formula & space group & case & measured & theory & remark & result \\
\hline
Mn$_{2}$O$_{4}$Zn & I4$_{1}$/amd, No. 141 & - & volume = 10.80 Å³/atom (diffraction) & r²SCAN+U & - & volume per atom 10.8 A^3/atom \\
SiTaV & P$\bar{6}$2m, No. 189 & - & - & r²SCAN+SOC & - & magnetocrystalline anisotropy constant -4.01 MJ/m³; anisotropy energy E$_{ani}$ -1.1 meV per magnetic atom; spin part of the magnetisation 0.33 T \\
BiSc3O6 & R-3 & - & - & r²SCAN0 & - & calculated energy gap 5.04 eV \\
Fe$_{3}$P$_{2}$Ti$_{2}$ & R3m, No. 160 & - & - & PET-OMat-S (machine-learned potential) & - & polycrystalline shear modulus in the Voigt-Reuss-Hill approximation 108.5 GPa; Young's modulus (Voigt–Reuss–Hill average) 276.4 GPa; second-order elastic constant C$_{11}$ 361.5 GPa; second-order elastic constant C$_{12}$ 133.2 GPa; second-order elastic constant C$_{13}$ 134.7 GPa; second-order elastic constant C$_{33}$ 312.9 GPa \\
Nb$_{2}$S$_{9}$V & P2$_{1}$/m, No. 11 & - & - & r²SCAN+D4 & - & volume per atom 18.9 A^3/atom \\
Li$_{4}$SSe$_{3}$ & P3m1, No. 156 & - & - & PBEsol & without LO-TO splitting & highest phonon wavenumber at q = 0 (without LO–TO splitting) 344 cm-1 \\
Ca$_{3}$P$_{4}$Pd$_{2}$ & C2/m, No. 12 & - & - & r2SCAN & - & distance between nearest phosphorus atoms 2.23 Å; d$_{NN}$(Pd–P) 2.31 Å; d$_{NN}$(Ca–P) 3.05 Å \\
Bi$_{2}$Te$_{3}$ & P$\bar{3}$m1, No. 164 & under biaxial strain of -1% in the (0001) plane & unstrained Bi2Te3 (tetradymite, R-3m): electron mass = 0.58 m_e (density-of-states) & LDA & - & conduction-band effective mass 0.10 m₀ \\
CaGa$_{4}$O$_{7}$ & C2/c, No. 15 & holes & - & r²SCAN+SOC & - & highest power factor normalised by the relaxation time at 300 K 11 ×10¹⁰ W/(m K² s); highest power factor normalised by the relaxation time at 600 K 14 ×10¹⁰ W/(m K² s); highest power factor normalised by the relaxation time at 900 K 14 ×10¹⁰ W/(m K² s) \\
Sc2Te3 & R-3 & at 300 K & - & r²SCAN+rVV10 & - & phonon frequency below which 50% of the heat is carried for a grain size of 100 nm 47 cm-1; phonon frequency below which 90% of the heat is carried for a grain size of 100 nm 104 cm-1 \\
Ca$_{2}$Mg(NO$_{3}$)$_{6}$·12H$_{2}$O & R$\bar{3}$, No. 148 & - & - & r²SCAN+rVV10 & - & volume per atom 9.3 A^3/atom \\
BaPtAuIn & R3m & - & - & r2SCAN & - & formation energy per atom -0.72 eV per atom \\